When TaNb2MoCo8 (R3m) (ε_biax = -2% in the (0001) plane) is calculated with DFT-PBEsol, the volume is 12 Å³ per atom.
When PbMgTa2N4 (I-4m2) is calculated with DFT-PBE, the density of states within about 0.2 eV of the Fermi level is 0.422 states/eV per atom.
We ran AM05 on TlLi2CuO2 (I4mm) and found that its volume is 13 Å³ per atom.
We ran DFT (r2SCAN) on BaMoO4 (P-6) and found that its volume is 20 Å³ per atom. Measurements on BaMoO4 (I41/a) find a volume of 16.67 Å³/atom (298 K, diffraction).
We ran PBE+D3(BJ) on a sheet of In2SeS (Cm) (1 layer) and found that its cleavage energy is 0.3 J/m².
When TlGaAs2 (I-42d) is calculated with r2SCAN+rVV10, the density is 6.77 g/cm³, the energy above competing phases is 57 meV/atom, the cohesive energy is 3.04 eV/atom and the states at Fermi level is 0.00 per eV per atom.
We ran r2SCAN+U on Cu2MnO3 (Cm) and found that its density is 5.60 g/cm³ and its energy above competing phases is 29 meV/atom.
When LiBO2 (Pna2_1) is calculated with DFT (r2SCAN), the electronic permittivity by r2SCAN is 2.80.
When PbBi2CdO6 (R3) is calculated with hybrid DFT (HSE06), the calculated least direct gap is 2.78 eV.
We ran r2SCAN+rVV10 on SnO (Pca2_1) and found that its static permittivity is 12. Measurements on SnO (tP4, P4/nmm) find a static permittivity of 9.72.
When a sheet of ZrVS4 is calculated with HSEsol, the largest spin moment on one atom is 1.130 μB.
We ran r2SCAN on SnS–SnSe mixed crystal with 30% SnSe and Na impurities at a density of 10^20 cm⁻³ (growth conditions: 700 °C, anion share 1) and found that its log10 of the holes per cm³ is 20.45 and its log10 of the compensating charge per cm³ is 15.78.
When Na5Cl4Br (R-3m) (ε_biax = -2.4% in the (0001) plane) is calculated with DFT (LDA), the mean electron mass is 0.35 electron masses.
When wurtzite BN is calculated with DFT-PBEsol, the lowest optical phonon at the zone centre (negative if imaginary) is 468.5 cm⁻¹, the mean lattice thermal conductivity at 300 K is 697.7 W/(m K), the lattice thermal conductivity across the c axis at 300 K is 711.2 W/(m K), the lattice thermal conductivity along the c axis at 300 K is 670.6 W/(m K) and the mean lattice thermal conductivity at 300 K with a single isotope of each element is 1291 W/(m K). Measurements on BN (adamantine) find a thermal conductivity of 760 W/(m K) (single crystal, 298 K). Measurements on BN (hexagonal (α-BN), P63/mmc) find a thermal conductivity of 2.9 W/(m K) (along c). Measurements on BN (hexagonal, P63/mmc) find a thermal conductivity of 390 W/(m K) (in the basal plane, 298 K, bulk).
When U3Fe3Sb4 (I-43d) is calculated with r2SCAN+rVV10, the energy of formation is -0.3 eV per atom.
We ran time-dependent LDA on Os4Rh3B4 (Fmmm) and found that its main peak of electron energy loss by TDDFT is 29.6 eV.
When B2AsSb (R3m) (at 8 GPa) is calculated with DFT-PBEsol, the lowest optical phonon at the zone centre (negative if imaginary) is 107.0 cm⁻¹, the mean lattice thermal conductivity at 300 K is 337.8 W/(m K), the lattice thermal conductivity across the c axis at 300 K is 391.4 W/(m K), the lattice thermal conductivity along the c axis at 300 K is 230.5 W/(m K) and the mean lattice thermal conductivity at 300 K with a single isotope of each element is 408.6 W/(m K).
We ran PBE+D3(BJ) on a sheet of InGaSe2 (P3m1) (4 layers) and found that its cleavage energy is 0.3 J/m².
We ran DFT-PBEsol on the neutral H interstitial (H_{i}) in cubic CaF2 (24-site supercell) and found that its calculated widest gap near the Fermi level is 2.876 eV and its calculated gap between filled and empty levels is 2.876 eV. Measurements on undoped CaF2 (fluorite, Fm-3m) find a band gap of 12.0 eV.
When Ra3Pd2AgCd3 (P-62m) is calculated with DFT (r2SCAN), the density is 8.30 g/cm³, the cohesive energy is 2.42 eV/atom and the states at Fermi level is 0.496 per eV per atom.
When V3Ru2Ir4Ga3 (Imm2) is calculated with DFT (r2SCAN), the largest atomic moment is 1.63 μB, the magnetisation is 0.00 T, the size of the spin polarisation at Fermi level is 0.0 % and the lead of parallel spins over the best other order is -13 meV per magnetic atom.
When CuGa2PSe2 (I-4m2) is calculated with hybrid DFT (HSE06), the volume is 22 Å³ per atom.
When theta-TaN (P-6m2) is calculated with RPBE, the density of states within about 0.4 eV of the Fermi level is 0.054 states/eV per atom.
When ThPt3B (P4mm) is calculated with DFT (r2SCAN), the density is 16.51 g/cm³, the energy above competing phases is -33 meV/atom, the cohesive energy is 6.81 eV/atom and the states at Fermi level is 0.52 per eV per atom.